Computed values

Cr3Fe (Cmcm), -0.8% biaxial strain in the (001) plane by DFT (r2SCAN) → distance from iron to the furthest atom in its first coordination sphere 2.832 Å, εzz (z normal to the (001) plane) -2.249 %
(001)-oriented weberite-type Pr3NbO7 surface, terminated by Pr2O3 over 2 O and, on the other side, terminated by 2 O over PrNb by DFT (r2SCAN) → surface energy γ̄ (mean of top and bottom surfaces) 1.24 J/m^2, height of occupied surface states above the valence-band maximum (VBM) 0.49 eV, mean direction-averaged surface stress (tensile positive) -0.8 N/m
double perovskite Ba2HoNbO6, electrons as charge carriers by hybrid DFT (HSE06) → Seebeck coefficient (1e+18 cm⁻³ doping, 600 K) -729 uV/K, Seebeck coefficient (1e+19 cm⁻³ doping, 600 K) -531 uV/K, Seebeck coefficient (1e+20 cm⁻³ doping, 600 K) -333 uV/K, Seebeck coefficient (1e+21 cm⁻³ doping, 600 K) -141 uV/K
BaCdBiF (P4/nmm) by DFT (PBEsol) → compression modulus 40 GPa
CsAgTc2O8 (C2/m) by DFT (r2SCAN) → calculated Eg (direct) 2.28 eV
NiIr (Pmmn) by DFT (r2SCAN) → N(EF) with SOC 1.03 per eV per atom, cohesive energy per atom with spin-orbit coupling (SOC) 5.45 eV per atom
Sr3MnSb2O9 (P-3m1) by hybrid DFT (HSE06) → max. abs. magnetic moment per Mn atom (within atomic spheres) 4.13 Bohr magnetons
Zn2TiWO6 (R3) by r2SCAN+U → absolute value of the spin moment μS at the W site (SOC included) 0.89 Bohr magnetons
sapphire (Al2O3), Zr–Ge defect pair (Zr_Al–Ge_Al) by DFT (r2SCAN) (remark: some electrons of Ge_Al–Zr_Al(-3) may be the host's own; some electrons of Ge_Al–Zr_Al(-4) may be the host's own; Ge_Al–Zr_Al(-4) may not be converged; the host may rearrange around Ge_Al–Zr_Al(-4)) → transition level ε(3-/4-) measured from the VBM 7.26 eV
RbUOsO6 (Imma) by DFT (r2SCAN) → ⟨q_Bader⟩(Rb) 0.92 e, ⟨q_Bader⟩(U) 3.00 e, ⟨q_Bader⟩(Os) 2.47 e, ⟨q_Bader⟩(O) -1.07 e
TiO2(101) (I4_1/amd)/rutile RuO2(100) by r2SCAN+rVV10 (remark: this method missed its lab check) → film ε∞,zz (z along the surface normal) 5.90
BiCuW2O8 (P-1), Sn replacing Bi (Sn_Bi) by r2SCAN with HSE06 band edges → transition level ε(1+/1-) measured from the VBM 1.01 eV, transition level ε(1+/1-) measured down from the CBM 1.34 eV
ottemannite Sn2S3 (Pnma) by PBE0 → formation energy per atom -0.4 eV per atom [lab value: formation enthalpy = -63 kcal/mol (298 K)]
Ca7TeBr12 (R-3) by r2SCAN+rVV10 → mean Bader basin volume V_Bader of Ca 13.9 Å^3, mean Bader basin volume V_Bader of Te 44.9 Å^3, mean Bader basin volume V_Bader of Br 43.1 Å^3
Sr2BiMnSe5 (Cmc2_1) by r2SCAN+rVV10 → N(EF) with SOC 0.33 per eV per atom
sulvanite-type Cu3TaTe4, temperature: 300 by Boltzmann equation in r2SCAN+rVV10 → BTE-calculated mean phonon thermal conductivity κph at 300 K using the r²SCAN functional 5.05 W m-1 K-1, r2SCAN BTE phonon thermal conductivity κph in the direction of poorest heat conduction at 300 K 5.05 W m-1 K-1, ratio of κL in the most conductive direction to that in the least conductive at 300 K (Boltzmann transport, r²SCAN) 1.00, average phonon linewidth-to-frequency ratio at 300 K from the Boltzmann transport equation with r2SCAN 1.03 %, Wigner coherence term as a fraction of the total lattice thermal conductivity at 300 K (r2SCAN, Boltzmann transport) 1.04 %
Bi2SiO5 (C2/c) by DFT (r2SCAN) → bulk modulus of elasticity 44.3 GPa [lab value: Bi2SiO5 (monoclinic ferroelectric, Cc): bulk modulus = 69 GPa (300 K, high-pressure synchrotron powder XRD)]
VRu2Si (P4/mmm) by RPA@r2SCAN → formation energy per atom -0.5 eV per atom
Ca2ZrO4 (Pbam), interstitial Zr by DD-RSH-CAM (remark: further charges may be stable) → transition level ε(2+/1+) measured from the VBM 5.58 eV, transition level ε(2+/1+) measured down from the CBM 1.37 eV
Sc2AuIn3 (P3m1) by DFT (r2SCAN) → atomic volume 22 Å3/atom
Ba5Ag2Au5 (C2/m) by DFT (r2SCAN) → formation energy per atom -0.6 eV per atom
RaIrPtO6 (P-31m) by DFT (PBEsol) → N(E) within ~0.4 eV of EF 0.611 states/eV per atom, relative energy E_rel (reference: P312 ordering) -1.520 meV/atom
In2BiSb (I-42d) by r2SCAN+rVV10 → shear elastic modulus 19 GPa, Young's modulus E 51 GPa
PdSnAs2 (C2/m) by DFT (r2SCAN) → N(EF) with SOC 0.29 per eV per atom